Ca2FeAl2Si3O13 [P21/m]; r2SCAN+U; EFG tensor eigenvalue Vzz for Fe -11.1 ×10²¹ V/m²; Fe quadrupolar asymmetry parameter ηQ 0.36
LaBN2 [R-3m], -1.5% biaxial strain in the (10-10) plane; PET-MAD-S 1.6 (machine-learned potential); strain energy Es 4.315 meV atom⁻¹; half-trace of the in-plane stress tensor (compression negative) -2.879 GPa
InSbSe [Pm], valence-band holes; HSE06 with spin–orbit coupling; thermoelectric power at 600 K and a carrier density of 1e+18 cm⁻³ 563 uV/K; thermoelectric power at 600 K and a carrier density of 1e+19 cm⁻³ 366 uV/K; thermoelectric power at 600 K and a carrier density of 1e+20 cm⁻³ 178 uV/K; thermoelectric power at 600 K and a carrier density of 1e+21 cm⁻³ 46 uV/K
amorphous Zr49Nb40Hf11 oxide; r2SCAN+rVV10 (remark: a learned potential made the glass); volumetric mass density 5.380 g/cm^3; tensile modulus 106.076 GPa; mean coordination of the cations 6.195; bond length averaged over all bonds 2.071 Å; formation energy per atom -3.314 eV per atom
dry ice (CO2); HSE06+D3 (remark: without LO-TO splitting); highest-frequency Γ mode without LO–TO splitting 2455 cm^-1 [observed: CO2 (alpha-CO2 (cubic), Pa-3): highest zone-centre phonon 2344 cm⁻¹ (film, 65 K, infrared transmission spectroscopy)]
RbLaCuO3 [C2/m]; HSE06 hybrid DFT; calculated band gap 3.29 eV
W2Pd4CdAu [R-3m], 1 + 1 superlattice; PET-OMAD-S (machine-learned potential); ΔHf -0.05 eV per atom
cristobalite-like BPO4, valence-band holes; r2SCAN with spin–orbit coupling; thermoelectric power at 300 K and a carrier density of 1e+18 cm⁻³ 829 uV/K; thermoelectric power at 300 K and a carrier density of 1e+19 cm⁻³ 630 uV/K; thermoelectric power at 300 K and a carrier density of 1e+20 cm⁻³ 433 uV/K; thermoelectric power at 300 K and a carrier density of 1e+21 cm⁻³ 240 uV/K
Al8Si [I4/mmm]; r2SCAN, from the optical spectrum; plasma frequency of the conduction electrons 10.84 eV
SrLaIr4Ge4 [P4/mmm]; r2SCAN meta-GGA; shear elastic modulus 79.7 GPa; tensile modulus 197 GPa; lateral contraction ratio ν 0.23; ρ_calc 11.3 g/cm^3; bulk modulus 118 GPa; elastic anisotropy (universal index) 0.30
BeGa2GeAs4 [I-42m]; r2SCAN meta-GGA; average volume per atom 21.2 Å3/atom
Y5In3 [P63/mcm]; r2SCAN meta-GGA; ε2 at 3 eV excluding the intraband (Drude) term 7.6; ε2 at 5 eV excluding the intraband (Drude) term 10
Ca2Ag4ZnGa3 [P-4m2]; r2SCAN meta-GGA (remark: elastically unstable); C11 63.9 GPa; C12 65.7 GPa; C13 65.6 GPa; C33 90.4 GPa; C44 19.8 GPa; C66 23.0 GPa
TiPd4Cu5 [P-1]; r2SCAN meta-GGA; Ti 3d projected DOS at the Fermi level (states/eV per Ti atom) 1.22; Pd 4d projected DOS at the Fermi level (states/eV per Pd atom) 0.19; Cu 3d projected DOS at the Fermi level (states/eV per Cu atom) 0.13
Sr4Te3S [P2/c]; r2SCAN+rVV10; average volume per atom 34.5 Å3/atom
hexagonal ZrO [P-62m], +1.5% biaxial strain in the (0001) plane; HSE06 hybrid DFT; calculated band gap 0.00 eV
VMo3B4 [Pm]; BEEF-vdW; electronic DOS in a window of about ±0.4 eV centered on the Fermi energy 0.512 states/eV per atom
Ba2Bi [I4/mmm]; r2SCAN+rVV10; bulk modulus B 25 GPa
Rb2LiSbS4 [Fddd]; r2SCAN with spin–orbit coupling; spin splitting of the valence band 0.00 meV; α (VB spin splitting) 0.00 eV Å; conduction-band spin splitting 0.00 meV; spin-splitting coefficient α for conduction electrons 0.00 eV Å
NiB2O4 [C2/c]; r2SCAN+U; Ni 3d orbital occupancy per atom 8.2; occupied Ni 3d band center relative to the valence band maximum -2.49 eV; B 2p orbital occupancy per atom 1.0; occupied B 2p band center relative to the valence band maximum -5.78 eV; O 2p orbital occupancy per atom 5.0; occupied O 2p band center relative to the valence band maximum -3.77 eV
LiHo3Ge2O8F2 [C2/c]; r2SCAN meta-GGA; F_vib(50 K) 64 meV atom⁻¹; F_vib(100 K) 63 meV atom⁻¹; F_vib(200 K) 53 meV atom⁻¹; F_vib(298 K) 35 meV atom⁻¹; F_vib(600 K) -56 meV atom⁻¹; F_vib(1000 K) -232 meV atom⁻¹
W2Mn4GeSi [P4/mmm]; HSE06 hybrid DFT; lowest zone-center optical phonon frequency (negative if imaginary) 134.3 cm^-1
In2Ga2N3As [Pm]; HSE06 hybrid DFT; average volume per atom 15.8 Å3/atom
LaCo2PN [Cmcm]; r2SCAN meta-GGA; L* 71; a* (CIELAB colour) 2; b* value 3; colour coordinate C* (CIELAB) 4